Within GGA-PBEsol, Mg3Pt2Au [P4/mmm] is found to have a bulk modulus B of 119 GPa.
Within N12, zinc-blende cadmium selenide (remark: without LO-TO splitting) is found to have a highest phonon wavenumber at q = 0 (without LO–TO splitting) of 161 1/cm. Experimentally, it has a zone-centre TO phonon of 169 cm⁻¹ (zincblende, 300 K).
triclinic GaPO3S [P1] (at 600 K) was studied in r²SCAN, where its phonon frequency at which cumulative κ_lat reaches 50% of the total equals 50 1/cm.
cubic ScPdCu4 [F-43m] was studied in HSE, where its DOS near EF (about ±0.4 eV) equals 0.440 states/eV per atom.
Y3Bi2As [P-3m1] was studied in HSE, where its computed SOC-corrected band gap equals 0.00 eV.
Within r²SCAN, monoclinic La8Au2Ga [C2/m] is found to have a ⟨V_Bader⟩(La) of 29.4 Å^3, a ⟨V_Bader⟩(Au) of 36.5 Å^3 and a ⟨V_Bader⟩(Ga) of 35.7 Å^3.
C8H6BrN3O2 [P-1] was studied in r²SCAN+D3(BJ), where its unit-cell parameter a equals 4.692 Å, its b equals 9.503 Å, its c-axis lattice parameter equals 9.697 Å, its crystal density equals 1.989 g cm⁻³, its average nearest-neighbour interatomic distance equals 1.215 Å and its shortest Br nearest-neighbour distance equals 1.895 Å.
Within r²SCAN, the 119Sn Mössbauer spectrum of tetragonal LaRh2Sn2 [I4/mmm] is found to have a Sn isomer shift relative to CaSnO3 or SnO2 of 1.70 mm/s, a QS(Sn) of -0.71 mm/s, a principal EFG component Vzz at the Sn site of 8.53 ×10²¹ V/m² and a Sn-site field-gradient asymmetry parameter of 0.00.
orthorhombic CsFeBP3O11 [Pnma] was studied in r²SCAN+U, where its shortest B–O bond length equals 1.45 Å, its shortest P–O bond length equals 1.49 Å, its shortest Fe–O bond length equals 1.97 Å and its shortest Cs–O bond length equals 3.18 Å.
Within r²SCAN, monoclinic Ca3Ag4Si2 [C2/m] is found to have a real part of the dielectric constant at a wavelength of 633 nm of -3.9 and an ε2 at 633 nm of 21.
tetragonal VTa2 [I4/mmm] was studied in r²SCAN, where its crystal density equals 13.84 g cm⁻³, its average nearest-neighbour interatomic distance equals 2.733 Å, its unit-cell parameter a equals 3.190 Å, its c-axis lattice parameter equals 9.735 Å and its average nearest-neighbor distance at the 14-coordinate Ta site equals 2.971 Å.
DyCuGe [P63mc] was studied in r²SCAN, where its bulk modulus B equals 92 GPa.
Within r²SCAN+rVV10, Fm-3m Ir2P(111) on I-42d AgGaSe2(110) (remark: this method failed a lab check: work of separation) is found to have a W_sep of 1.59 J m⁻².
tetragonal Sc3Ga2Al [P4/mmm] was studied in r²SCAN, where its reflectance at a wavelength of 450 nm equals 57 %, its reflectance at a wavelength of 550 nm equals 59 %, its reflectance at a wavelength of 633 nm equals 60 % and its reflectance at a wavelength of 650 nm equals 60 %.
Within r²SCAN, hexagonal SmGa2 [P6/mmm] is found to have an imaginary part of the interband dielectric function at 0.5 eV of 8.6, an imaginary part of the interband dielectric function at 0.75 eV of 7.4, an imaginary part of the interband dielectric function at 1 eV of 8.9, an imaginary part of the interband dielectric function at 1.25 eV of 13, an imaginary part of the interband dielectric function at 1.5 eV of 19 and an imaginary part of the interband dielectric function at 2 eV of 9.0.
tetragonal Al2BiAs [I-42d] was studied in HSE, where its computed direct band gap equals 1.40 eV and its computed SOC-corrected band gap equals 1.07 eV.
trigonal Cs2GdYS4 [P-3m1] was studied in r²SCAN+rVV10, where its computed band gap Eg equals 2.53 eV.
Within r²SCAN+U, orthorhombic ZnNiSnO4 [Imma] (at 300 K) is found to have a wavenumber below which modes carry 50% of the heat in a polycrystal with 100 nm grains of 89 1/cm and a wavenumber below which modes carry 90% of the heat in a polycrystal with 100 nm grains of 225 1/cm.
Sr2Zn3Al4Si [P-4m2] was studied in r²SCAN, where its CIE L* equals 80, its colour parameter a* equals 2, its colour coordinate b* equals -2 and its CIELAB chroma equals 3.
orthorhombic Bi(SeO3)Cl [Pnma] (at 300 K) was studied in r²SCAN, where its phonon thermal conductivity in the a direction inside one 100 nm grain equals 0.89 W/mK, its lattice thermal conductivity along the b axis within a single 100 nm grain equals 1.2 W/mK and its lattice thermal conductivity along the c axis within a single 100 nm grain equals 0.67 W/mK.
tetragonal strontium orthoplumbate (Sr2PbO4) [I4/mmm] (on the lattice of Sr2GeO4) was studied in RS-DDH, where its computed band gap Eg equals 3.69 eV. In experiments on unstrained Sr2PbO4 (orthorhombic Pbam), the band gap is 1.75 eV (powder, 300 K, UV-Vis diffuse reflectance).
orthorhombic Mn2AmCmO6 [Pmn21] was studied in r²SCAN+U, where its ħω_p equals 0.18 eV, its r.m.s. Fermi speed equals 0.89 ×10⁵ m/s, its minimum plasma frequency equals 0.11 eV, its maximum plasma energy ħω_p equals 0.27 eV, its electrical resistivity times electron mean free path (ρ·λ) for transport along the best axis equals 842 ×10⁻¹⁶ Ω m² and its current spin polarization equals -58 %.
Within r²SCAN, tetragonal NbIr8 [I4/mmm] is found to have an elastic stiffness constant C11 of 667 GPa, an elastic stiffness constant C12 of 146 GPa, an elastic stiffness constant C13 of 249 GPa, an elastic stiffness constant C33 of 569 GPa, an elastic stiffness constant C44 of 260 GPa and an elastic stiffness constant C66 of 173 GPa.
ScNi6Ge6 [Immm] was studied in r²SCAN, where its imaginary part of the interband dielectric function at 0.5 eV equals 69, its imaginary part of the interband dielectric function at 0.75 eV equals 43, its imaginary part of the interband dielectric function at 1 eV equals 31, its imaginary part of the interband dielectric function at 1.25 eV equals 29, its imaginary part of the interband dielectric function at 1.5 eV equals 20 and its imaginary part of the interband dielectric function at 2 eV equals 19.